Calculated properties

Hf2Pd3Pt3 (Pmmm) by DFT-r2SCAN -> ε″ (interband, 0.5 eV) 2.5, ε″ (interband, 0.75 eV) 1.9, ε″ (interband, 1 eV) 4.4, ε″ (interband, 1.25 eV) 11, ε″ (interband, 1.5 eV) 17, ε″ (interband, 2 eV) 36
MgMoRu2 (P4/mmm) by DFT-HSE06 -> DOS near E_F (about ±0.2 eV) 0.382 states/eV per atom, Fermi velocity averaged over the Fermi surface 4.351 10⁵ m/s
PdSn3 (Cmce) by DFT-r2SCAN -> ΔE_f -0.2 eV atom⁻¹
La2IBr2 (C2/m) by r2SCAN+rVV10 -> mean Bader charge on lanthanum atoms 1.23 e, mean Bader charge on iodine atoms -0.72 e, mean Bader charge on bromine atoms -0.87 e
paralaurionite (lead chloride hydroxide) by r2SCAN+rVV10 -> phonon free energy at 50 K 99 meV atom⁻¹, phonon free energy at 100 K 94 meV atom⁻¹, phonon free energy at 200 K 76 meV atom⁻¹, phonon free energy at 298 K 49 meV atom⁻¹, phonon free energy at 600 K -70 meV atom⁻¹, phonon free energy at 1000 K -279 meV atom⁻¹
CaLa2Y2 (P4/mbm) by DFT-r2SCAN -> asymmetry parameter η of the Y EFG tensor 0.43
Hf4Ni7Ge6 (Im-3m) by DFT-r2SCAN -> net magnetization 0.2 μB per atom
C9H15N9OZn (Cc) by r2SCAN+rVV10 -> number of electrons in occupied 2p states per N atom 3.3, occupied N 2p band centre relative to the VBM -4.09 eV, number of electrons in occupied 1s states per H atom 0.7, occupied H 1s band centre relative to the VBM -4.58 eV
La3Pd2CuIn3 (P-62m) by DFT-r2SCAN -> T_c using a Morel–Anderson pseudopotential μ* of 0.10 0.71 K, T_c using a Morel–Anderson pseudopotential μ* of 0.16 0.14 K
β-chromium heminitride (P-31m) by DFT-r2SCAN -> average volume per atom 9 A^3/atom [measured: volume = 9.97 Å³/atom (diffraction)]
ThTc4Ge2 (Cmmm) by DFT-r2SCAN -> unscreened Drude plasma frequency ħω_p 3.04 eV, minimum unscreened plasma energy over polarizations 1.92 eV, energy of the lowest-lying plasmon 15.71 eV, solar absorptivity of the opaque material 45 %, light transmittance τ_v of a 10 nm layer 14 %, spectral extent of optical hyperbolicity 0.00 eV
La2MgPdO6 (R-3), calculated at 300 K by DFT-r2SCAN -> median mean free path (MFP) of heat-conducting phonons 1.7 nm, median velocity of the phonons responsible for heat conduction 2.1 km/s, median lifetime of heat-carrying phonons 0.97 ps
B2 CoHf by PBEsol+SOC -> DOS near E_F (about ±0.4 eV) 0.952 states/eV per atom, maximum spin magnetic moment on a single atom 0.809 μ_B, maximum on-site orbital magnetic moment (absolute value) 0.056 μ_B
Heusler Ni2NbSn by DFT-r2SCAN -> unscreened Drude plasma frequency ħω_p 4.42 eV, energy of the lowest-lying plasmon 16.24 eV, solar absorptivity of the opaque material 50 %, light transmittance τ_v of a 10 nm layer 24 %, average interband dielectric loss factor ε″ over the 800–2500 nm band 20
Ta14WRu (Cmmm) by DFT-r2SCAN -> ε″ (interband, 0.5 eV) 101, ε″ (interband, 0.75 eV) 55, ε″ (interband, 1 eV) 26, ε″ (interband, 1.25 eV) 18, ε″ (interband, 1.5 eV) 18, ε″ (interband, 2 eV) 17
K2FeGeO4 (I-4) by r2SCAN+U -> site magnetic moment (max.) 3.36 μ_B, volume magnetization μ_0M 0.00 T, E(lowest non-FM order) − E(FM) -1 meV per magnetic atom